r2SCAN+U run on Nb2WO6 (P4_2/mnm) finished: net magnetization = 0.00 μ_B/atom
PBEsol run on FeCN2 (R-3m) finished: net magnetization = 0.00 μ_B/atom
r²SCAN run on MnTiF6 (Fm-3m), uniaxial [111] strain of +2% finished: net magnetization = 0.62 μ_B/atom
LAK run on BaMn2Sb2 (I4/mmm) (remark: in its own antiferromagnetic order) finished: net magnetization = 0.00 μ_B/atom
r²SCAN run on Mg3RuO5 (C2/m) (remark: the magnetic order is undecided) finished: net magnetization = 0.00 μ_B/atom
r²SCAN run on ScTi3 (P63/mmc) (remark: the magnetic order is undecided) finished: net magnetization = 0.01 μ_B/atom
r²SCAN run on C14 Laves phase DyMg2 (P63/mmc) (remark: 4f moments left out) finished: net magnetization = 0.00 μ_B/atom
PBEsol run on Zr9O2N4 (P-3c1) finished: net magnetization = 0.00 μ_B/atom
PBEsol run on KTiTe2 (R3m), on the lattice of KZrTe2 finished: net magnetization = 0.24 μ_B/atom
r2SCAN+U+rVV10 run on VOCl (Pmmn) finished: net magnetization = 0.00 μ_B/atom
PBEsol run on L10 CoPt (P4/mmm), -2.25% biaxial (001) strain at constant perpendicular cell length finished: net magnetization = 1.06 μ_B/atom; vs measured: unstrained CoPt (P4/mmm): net moment = 1.2 μB/atom
r2SCAN+rVV10 run on NaSrHgBi (P4/nmm) finished: net magnetization = 0.00 μ_B/atom
HSEsol run on BaAg2O2 (I41/amd) finished: net magnetization = 0.00 μ_B/atom
optB86b-vdW run on Ti2Co7 (Fmmm) finished: net magnetization = 0.77 μ_B/atom
r²SCAN run on Zn2GeSiN4 (I-4) finished: net magnetization = 0.00 μ_B/atom
PBEsol run on Ni5Rh4 (I4/mmm) finished: net magnetization = 0.48 μ_B/atom